{"formula": "2-MnP4", "sg": "P-1", "case": "on the r2SCAN structure", "xc": "PBEsol-1/2", "calculated direct band gap [eV]": 0.71, "expt.": "MnP4 (monoclinic 8-layer (8L), C2/c): band gap = 0.28 eV (single crystal, thermal gap, twice the resistivity activation energy, resistivity vs temperature)"}
{"formula": "C4 Ge2 Hf3 Sn3", "sg": "P3m1", "case": "at 1 GPa", "xc": "r2SCAN", "density ρ [g/cc]": 8.020, "average nearest-neighbor distance ⟨dNN⟩ [angstrom]": 2.234, "mean first-shell distance ⟨R⟩ for the Hf site [angstrom]": 2.159}
{"formula": "2H-MoTe2", "sg": "P6_3/mmc", "xc": "GW (G0W0@r²SCAN)", "calculated direct band gap [eV]": 1.28, "VBM quasiparticle weight Z": 0.73, "QP weight at the CBM": 0.74, "calculated Eg (with SOC) [eV]": 1.05, "calculated lowest direct energy gap with spin–orbit effects [eV]": 1.20, "expt.": "smallest direct gap = 1.03 eV (room-temperature photoluminescence), band gap = 1.0 eV (2H, bulk, indirect)"}
{"formula": "Ag1 Ca2 Ir1", "sg": "P4/mmm", "xc": "r2SCAN", "total DOS at the Fermi energy calculated with SOC [per eV per atom]": 0.27}